r²SCAN gives tetragonal VCs$_{4}$SiP$_{4}$ [P4$_{2}$/m] (remark: the magnetic order is undecided) a net magnetic moment μ of 0.10 Bohr magnetons per atom.
r²SCAN gives orthorhombic Pd$_{2}$MgCa$_{2}$ [Immm] a modulus of rigidity (G) of 26 GPa and an E of 68 GPa.
GGA-PBEsol predicts that orthorhombic B$_{2}$NP [Pmc2$_{1}$] has a m$_{h}$* (harmonic average over directions) of 0.268 m_e, a G$_{H}$ of 217.4 GPa, a modulus of elasticity (Hill average) of 498.7 GPa, a Poisson's ratio (Voigt–Reuss–Hill average) of 0.147 and a calculated Vickers hardness (empirical relation) of 32.82 GPa.
HSE gives orthorhombic MoBi$_{2}$O$_{6}$ [Fmm2] a total (electronic + ionic) dielectric constant of 27.9.
GGA-PBEsol gives orthorhombic W$_{2}$TaZrSi$_{8}$ [C222] (-1% [100] uniaxial strain) a mean atomic volume of 14.2 Å³ per atom.
r²SCAN gives trigonal Nb$_{2}$Sn$_{3}$CdBa$_{6}$O$_{18}$ [P$\bar{3}$m1] an incompressibility of 150 GPa.
GGA-PBEsol predicts that CsCl-type AgMg ((110) plane strained biaxially by +1.6%) has a mean atomic volume of 18.1 Å³ per atom. Experimentally, unstrained AgMg (Pm-3m) has a volume of 18.00 Å³/atom (diffraction).
TPSS predicts that tetragonal TaTiPb$_{2}$O$_{6}$ [P4/mmm] (uniaxial [100] strain of +1%, laterally clamped) has a DOS within ~0.2 eV of E$_{F}$ of 0.291 states/eV per atom and a spin polarization around the Fermi energy of 26.06 %.